Computed values

With r2SCAN with spin–orbit coupling, we obtain for Mg4MnNb3N8 in R-3m a magnetic anisotropy constant of -0.13 MJ/m³, a magnetic anisotropy energy of -0.13 meV per magnetic atom and a spin magnetisation of 0.30 T.
Calculations on tetragonal CoYSr$_{2}$O$_{6}$ in I4/mmm with r2SCAN with spin–orbit coupling yield a magnetic anisotropy constant of -1.27 MJ/m³ and a magnetic anisotropy energy of -1.0 meV per magnetic atom.
With r2SCAN with spin–orbit coupling, we obtain for Ba3MnS5 in I4/mcm a magnetic anisotropy constant of -0.25 MJ/m³ and a magnetic anisotropy energy of -0.38 meV per magnetic atom.
With r2SCAN with spin–orbit coupling, we obtain for tetragonal Mn$_{3}$V$_{2}$Zr in P4/mmm a magnetic anisotropy constant of 0.35 MJ/m³, a magnetic anisotropy energy of 0.040 meV per magnetic atom, a magnetic anisotropy field of 2.1 T, a magnetic hardness parameter of 1.56, a bound on the energy product of 36 kJ/m³ and a spin magnetisation of 0.43 T.
With r2SCAN with spin–orbit coupling, we obtain for tetragonal MnRa$_{2}$Si$_{2}$O$_{7}$ in P$\bar{4}$2$_{1}$m a magnetic anisotropy constant of -0.023 MJ/m³ and a magnetic anisotropy energy of -0.028 meV per magnetic atom.
Calculations on rhombohedral CrIn$_{2}$YS$_{6}$ in R3 with r2SCAN with spin–orbit coupling yield a magnetic anisotropy constant of 0.0001 MJ/m³ and a magnetic anisotropy energy of 0.0001 meV per magnetic atom.
With r2SCAN with spin–orbit coupling, we obtain for V3Fe2Pt3 in Immm a magnetic anisotropy constant of 3.19 MJ/m³, a magnetic hardness parameter of 5.07, a bound on the energy product of 31 kJ/m³ and a spin magnetisation of 0.39 T.
With r2SCAN with spin–orbit coupling, we obtain for rhombohedral GaFe$_{12}$Si$_{3}$ in R$\bar{3}$m a magnetic anisotropy constant of 0.31 MJ/m³, a magnetic anisotropy energy of 0.030 meV per magnetic atom, a magnetic anisotropy field of 0.45 T, a magnetic hardness parameter of 0.36, a bound on the energy product of 468 kJ/m³ and a spin magnetisation of 1.76 T.
Calculations on trigonal CsCrS$_{2}$O$_{8}$ in P$\bar{3}$ with r2SCAN with spin–orbit coupling yield a magnetic anisotropy constant of 0.0020 MJ/m³, a magnetic anisotropy energy of 0.0022 meV per magnetic atom and a spin magnetisation of 0.19 T. Measurements on CsCrS2O8 (P-3) find a saturation moment per atom of 0.25 μB (powder, 1.8 K, magnetisation against field).
Calculations on orthorhombic Rh$_{5}$Cr$_{2}$Ge in Pbam with r2SCAN with spin–orbit coupling yield a magnetic anisotropy constant of 0.13 MJ/m³, a magnetic hardness parameter of 0.89, a bound on the energy product of 42 kJ/m³ and a spin magnetisation of 0.46 T.
Calculations on monoclinic Cr$_{2}$MnNa$_{2}$Se$_{6}$ in C2/m with r2SCAN with spin–orbit coupling yield a magnetic anisotropy constant of 0.073 MJ/m³, a magnetic anisotropy energy of 0.037 meV per magnetic atom and a spin magnetisation of 0.43 T.
Calculations on tetragonal Mn$_{2}$Ca$_{2}$As$_{2}$N in I4/mmm with r2SCAN with spin–orbit coupling yield a magnetic anisotropy constant of -0.36 MJ/m³ and a magnetic anisotropy energy of -0.14 meV per magnetic atom.
Calculations on clinopyroxene MnGeO$_{3}$ with r2SCAN with spin–orbit coupling yield a magnetic anisotropy constant of 0.072 MJ/m³ and a magnetic anisotropy energy of 0.027 meV per magnetic atom. In experiments on MnGeO3 (orthopyroxene (enstatite type), Pbca), the magnetic anisotropy constant is 0.0043 MJ/m³ (K1 within the (100) plane, antiferromagnetic state).
Calculations on tetragonal AlNiPt$_{2}$ in P4/mmm with r2SCAN with spin–orbit coupling yield a magnetic anisotropy constant of -5.53 MJ/m³, a magnetic anisotropy energy of -1.9 meV per magnetic atom and a spin magnetisation of 0.18 T.
Calculations on Mn2NiCuSb2 in R3m with r2SCAN with spin–orbit coupling yield a magnetic anisotropy constant of 0.19 MJ/m³, a magnetic anisotropy energy of 0.062 meV per magnetic atom, a magnetic anisotropy field of 0.48 T, a magnetic hardness parameter of 0.50, a bound on the energy product of 189 kJ/m³ and a spin magnetisation of 0.98 T.
With r2SCAN with spin–orbit coupling, we obtain for hexagonal GaFeV$_{4}$C$_{2}$ in P$\bar{6}$m2 a magnetic anisotropy constant of -1.30 MJ/m³, a magnetic anisotropy energy of -0.75 meV per magnetic atom and a spin magnetisation of 0.18 T.
Calculations on CrFe5Co6 in Immm with r2SCAN with spin–orbit coupling yield a magnetic anisotropy constant of 0.074 MJ/m³, a magnetic anisotropy energy of 0.0053 meV per magnetic atom, a magnetic anisotropy field of 0.080 T, a magnetic hardness parameter of 0.13, a bound on the energy product of 143 kJ/m³ and a spin magnetisation of 2.34 T.
With r2SCAN with spin–orbit coupling, we obtain for monoclinic Cr$_{5}$CsSe$_{8}$ in C2/m a magnetic anisotropy constant of 0.043 MJ/m³, a magnetic anisotropy energy of 0.017 meV per magnetic atom and a spin magnetisation of 0.56 T.
With r2SCAN with spin–orbit coupling, we obtain for monoclinic Cu$_{2}$Pt$_{2}$Fe in C2/m a magnetic anisotropy constant of 2.09 MJ/m³, a magnetic anisotropy energy of 0.87 meV per magnetic atom, a magnetic anisotropy field of 7.9 T, a magnetic hardness parameter of 2.44, a bound on the energy product of 88 kJ/m³ and a spin magnetisation of 0.66 T.
Calculations on rhombohedral Fe$_{3}$La in R$\bar{3}$m with r2SCAN with spin–orbit coupling yield a magnetic anisotropy constant of -1.45 MJ/m³, a magnetic anisotropy energy of -0.20 meV per magnetic atom and a spin magnetisation of 1.19 T.
With r2SCAN with spin–orbit coupling, we obtain for hexagonal CrN in P$\bar{6}$m2 a magnetic anisotropy constant of -2.10 MJ/m³ and a magnetic anisotropy energy of -0.22 meV per magnetic atom.
With r2SCAN with spin–orbit coupling, we obtain for MoPd12Sn3 in P4/mmm a magnetic anisotropy constant of 0.18 MJ/m³, a magnetic anisotropy energy of 0.28 meV per magnetic atom and a spin magnetisation of 0.06 T.
With r2SCAN with spin–orbit coupling, we obtain for monoclinic PtNi$_{3}$ in C2/m a magnetic anisotropy constant of 2.07 MJ/m³, a magnetic anisotropy energy of 0.21 meV per magnetic atom, a magnetic hardness parameter of 2.53, a bound on the energy product of 81 kJ/m³ and a spin magnetisation of 0.64 T. In experiments on Ni0.75Pt0.25 (alloy), the saturation moment per atom is 0.44 μB.
With r2SCAN with spin–orbit coupling, we obtain for tetragonal RuMnLaGe$_{2}$ in I$\bar{4}$m2 a magnetic anisotropy constant of 2.03 MJ/m³, a magnetic anisotropy energy of 1.2 meV per magnetic atom, a magnetic anisotropy field of 15 T, a magnetic hardness parameter of 4.60, a bound on the energy product of 24 kJ/m³ and a spin magnetisation of 0.35 T.